## La4AgC in C2/c, #15
r2SCAN results
states at the Fermi level per eV per atom of its element (La 5d): 1.21
states at the Fermi level per eV per atom of its element (La 4f): 0.10
states at the Fermi level per eV per atom of its element (Ag 4d): 0.070
states at the Fermi level per eV per atom of its element (C 2p): 0.22

## W2SO5 in P4mm, #99, (110)-plane biaxial strain: +0.5%
HSE06 results
lattice constant a: 5.178 Å
density: 5.143 g/cm³
mean distance to the nearest neighbour: 1.863 Å
longest distance from W to its first shell of neighbours: 2.103 Å
strain normal to the (110) plane: 0.050 %

## AsS in Pbcn
r²SCAN+D4 results
volume: 22.5 Å³ per atom
experimental value: AsS (P21/c): volume 24.90 Å³/atom (296 K, diffraction)

## Cr2TcAsO6 in P1
r²SCAN+U shifted to the HSE06 gap results
computed onset above band gap: 0.14 eV
onset of direct absorption at 10 per μm: 2.26 eV
direct absorption at 589 nm: 2.8 per μm
efficiency of an ideal solar cell 0.5 μm thick by direct absorption: 20.0 %

## LaYAl2O6 in Imm2, #44, ε_[100] = +0.8%, uniaxial
r2SCAN results
computed smallest direct gap: 4.659 eV

## dolomite-type BaTi(BO3)2
r²SCANh results
computed least direct gap: 3.91 eV
density: 4.20 g/cm³
energy above competing phases: -6 meV/atom

## MgGa2Te4 in I422, #97
r2SCAN results
lattice constant a: 7.943 Å
lattice constant c: 6.657 Å
density: 5.331 g/cm³
mean distance to the nearest neighbour: 2.738 Å
shortest distance from Te to its first shell of neighbours: 2.636 Å
longest distance from Te to its first shell of neighbours: 2.636 Å

## TaTiNbMo3 in P21/m
PET-MAD-S 1.6 (machine-learned potential) results
transverse speed of sound in a polycrystal: 2.522 km/s
elastic Debye temperature: 329.2 K

## Rb2Hg3S4 in Ibam, #72, interstitial H atom, growth conditions giving the lowest defect formation energy
r²SCAN+rVV10 with HSE06 band edges results
remark: further charges may be stable
formation energy with Fermi level in mid gap: 0.91 eV

## D8m W5Si3, W vacancy hopping, path: the easiest
r²SCAN on a learned potential's paths results
migration barrier: 2.94 eV

## CsMnCl3 in Pm-3m, #221
r²SCAN+U+rVV10 results
mean Bader basin volume (Cs): 34.4 Å³
mean Bader basin volume (Mn): 11.3 Å³
mean Bader basin volume (Cl): 28.8 Å³

## Pm-3m TbMg(110) on Pm-3m PrCd(110)
r²SCAN+rVV10 results
work of separation: 2.12 J/m²
shortest distance across: 3.15 Å
contact potential: 0.19 eV

## ZrNb2V9 in R-3m, #166
r2SCAN results
nearest neighbours (V–V): 2.44 Å
nearest neighbours (Nb–V): 2.86 Å
nearest neighbours (Zr–V): 3.01 Å

## C2H6N4NaO4P in C2/c, #15
HSE06 results
electronic permittivity: 2.44
refractive index: 1.56
birefringence: 0.079
reflectance below the gap: 0.048
electronic polarisability: 13.1 Å³ per formula unit

## W4Pd5Pt3 in C2, #5
r2SCAN results
formation energy: -0.18 eV per atom

## SrRuSb2 in P4/nmm, #129
r²SCAN+rVV10 results
mean Bader basin volume (Sr): 19.4 Å³
mean Bader basin volume (Ru): 20.6 Å³
mean Bader basin volume (Sb): 32.5 Å³

## Tb(0001)/Cr(111) junction
r²SCAN+rVV10 results
work of separation: 3.51 J/m²
shortest distance across: 2.62 Å
contact potential: -0.402 eV

## Im-3m Ra(110) on F-43m AlSb(110)
r²SCAN+rVV10 with HSE06 band edges results
remark: this method failed a lab check: a barrier's change between two metals on one substrate
electron barrier: 0.94 eV
hole barrier: 0.62 eV

## ZnMoO4 in P2/c, #13, Ta incorporated on the Mo sublattice, 1-in-4 replacement
HSE06 results
computed widest gap near the Fermi level: 3.195 eV
computed gap between filled and empty levels: 0.000 eV
net spin moment of the cell: 1 μB
largest spin moment on one atom: 0.178 μB
experimental value: undoped ZnMoO4 (wolframite, P2/c): band gap 3.22 eV

## CuFe3(PO4)4 in Pm, #6
r²SCAN+U shifted to the HSE06 gap results
computed onset above band gap: 0.19 eV
onset of direct absorption at 10 per μm: 1.65 eV
direct absorption at 589 nm: 2.2 per μm
efficiency of an ideal solar cell 0.5 μm thick by direct absorption: 25.3 %

## Rb2SnI2Br4 in I4/mmm, #139
r²SCAN+rVV10 shifted to the HSE06 gap results
refractive index at long wavelengths: 1.97
electronic permittivity: 3.89
refractive index at 589 nm: 2.20
birefringence at long wavelengths: 0.102
birefringence at 589 nm: 0.267
onset of direct absorption at 1 per μm: 2.07 eV

## LuCo4Au in F-43m
HSE06 results
lowest optical phonon at the zone centre (negative if imaginary): -152.9 cm⁻¹

## Li12Ca2La2Te3 in P4/nmm
r2SCAN results
density: 2.75 g/cm³
energy above competing phases: 27 meV/atom
cohesive energy: 2.56 eV/atom
states at Fermi level: 0.43 per eV per atom

## VCo in Pm-3m, #221, uniaxial strain ∥ [111]: +3%, transverse dimensions constant
LDA results
magnetic moment: 0.88 μB per atom

## AgPuS2 in P21/m
r²SCAN shifted to the HSE06 gap results
refractive index at long wavelengths: 2.43
electronic permittivity: 5.89
refractive index at 589 nm: 2.59
birefringence at long wavelengths: 0.202
birefringence at 589 nm: 0.310
onset of direct absorption at 1 per μm: 2.66 eV

## C14H15N5O in P-1, #2
r²SCAN+rVV10 results
hole mass (at 4° from b): 0.65 m_e
hole mass (at 5° from the normal to the bc plane): 13 m_e
hole mass (at 5° from c): 42 m_e

## NiPt in Pm
r2SCAN results
magnetisation: 0.54 T
spin polarisation at Fermi level: -54 %
experimental value: Ni0.5Pt0.5 (alloy, Fm-3m): saturation moment per atom 0.22 μB (average moment per atom)

## (0001) Co2PtTe6 surface in P-31m, #162, spin-unpolarized
PBEsol results
work function: 4.77 eV

## AgBeCl4 in I-4, #82
r²SCAN+rVV10 results
electron effective mass: 5.10 electron masses

## VFe6Ir in P4/mmm, #123
WC results
remark: doubtful
density of states within about 0.2 eV of the Fermi level: 0.866 states/eV per atom
spin polarisation near the Fermi level: -15.26 %
largest spin moment on one atom: 2.502 μB
magnetocrystalline anisotropy (positive for an easy axis): 0.086 meV/atom
magnetocrystalline anisotropy per volume (positive for an easy axis): 1.179 MJ/m³
orbital moment of the most magnetic element: 0.075 μB

## AgNi2AlTe4 in I-42m, #121, lattice fixed to that of AgZn2AlTe4
PBEsol results
density of states within about 0.2 eV of the Fermi level: 0.758 states/eV per atom
shear modulus (Hill average): 15.21 GPa
Young's modulus (Hill average): 39.84 GPa
elastic constant C11: 49.35 GPa
elastic constant C12: 26.33 GPa
elastic constant C13: 28.87 GPa

## C14H14Cl2N2OZn in P-1
r²SCAN+rVV10 results
volume: 10.4 Å³ per atom
experimental value: volume 11.29 Å³/atom (293 K, diffraction)